Simulation summary

According to HSE06+D3, C<sub>4</sub>H<sub>5</sub>IN<sub>2</sub>O (space group P-1) ((010)-plane biaxial strain: -4.5%) has a cell parameter a of 5.980 Å, a b of 7.417 Å, a lattice parameter c of 7.400 Å, a ρ of 2.478 g cm⁻³, an average distance from each atom to its closest neighbor of 1.239 Å and a distance from oxygen to the closest atom in its first coordination shell of 1.341 Å. Measurements on C4H5IN2O (P-1) find a = 6.526, b = 7.349, c = 7.64 Å (single crystal, 293 K, single-crystal diffraction, on the paper's own axes).